First-principles data

Sc3Ni8Pt (R3m, no. 160) by r2SCAN meta-GGA -> cell volume per atom 13.0 Å^3/atom
NaMnInBr4 (P21/m, no. 11) by r2SCAN+U+rVV10 -> cell volume per atom 30.8 Å^3/atom
CoPuF6 (R-3, no. 148) by r2SCAN+U -> cell volume per atom 15.3 Å^3/atom
LuNi2Ge2 (Fmmm, no. 69) by SevenNet-0 (machine-learned potential) -> cell volume per atom 15.8 Å^3/atom
A15 Cr3Pt by PET-OMAD-S (machine-learned potential) -> cell volume per atom 12.3 Å^3/atom; vs measured: volume = 13.03 Å³/atom (diffraction)
TlIn3S5 (C2/m) by r2SCAN+rVV10 -> cell volume per atom 23.7 Å^3/atom; vs measured: volume = 23.56 Å³/atom (diffraction)
cubic CsGeBr3 (Pm-3m) by DFT (PBEsol) -> cell volume per atom 32.8 Å^3/atom
Fe3SnAl2 (P4/mmm, no. 123) by HSE06 hybrid DFT (remark: doubtful) -> cell volume per atom 15.5 Å^3/atom
Hg3SSe2 (P3m1, no. 156), at 8 gigapascals by DFT (PBEsol) -> cell volume per atom 24.7 Å^3/atom
MgZn2O3 (Cmc21, no. 36) by r2SCAN+rVV10 -> cell volume per atom 11.7 Å^3/atom
Ca2MgSe3 (Cc, no. 9) by r2SCAN meta-GGA -> cell volume per atom 32.0 Å^3/atom
HgF (dimercury difluoride) (I4/mmm, no. 139), at 4 gigapascals by HSE06+D3 -> cell volume per atom 17.3 Å^3/atom; vs measured: HgF (I4/mmm) at ambient pressure: volume = 18.25 Å³/atom (diffraction)
Al3B3Sb4As2 (P3m1) by r2SCAN meta-GGA -> cell volume per atom 21.8 Å^3/atom
La2Ag2ZnHgGa4 (C222, no. 21) by r2SCAN+SOC -> cell volume per atom 20.9 Å^3/atom
ScZn3AlO6 (R3m) by PET-MAD-S 1.6+D3(BJ) (machine-learned potential) -> cell volume per atom 11.1 Å^3/atom
Ni2Cu2Al3Si (Pn-3m, no. 224) by r2SCAN meta-GGA -> cell volume per atom 12.0 Å^3/atom
Fr2ZnF4 (I4/mmm) by SCAN+rVV10 -> cell volume per atom 19.2 Å^3/atom
Hf2SnS3Se3 (P3m1, no. 156) by vdW-DF3-opt2 -> cell volume per atom 23.7 Å^3/atom
Na6CeO5 (I4mm, no. 107) by r2SCAN meta-GGA -> cell volume per atom 14.1 Å^3/atom
NaAgAl2Se4 (I-4, no. 82) by r2SCAN+rVV10 -> cell volume per atom 25.1 Å^3/atom
Ga2NAs (P3m1, no. 156), ε_biax = +0.5% in the (0001) plane by SCAN -> cell volume per atom 16.8 Å^3/atom
HfPt2Au (I4/mmm, no. 139) by DFT (PBEsol) -> cell volume per atom 16.4 Å^3/atom
LaPtGe (P63/mmc, no. 194) by r2SCAN meta-GGA -> cell volume per atom 23.0 Å^3/atom
HfTeSe2S2 (P-1) by PET-MAD-S 1.6+D3(BJ) (machine-learned potential) -> cell volume per atom 25.1 Å^3/atom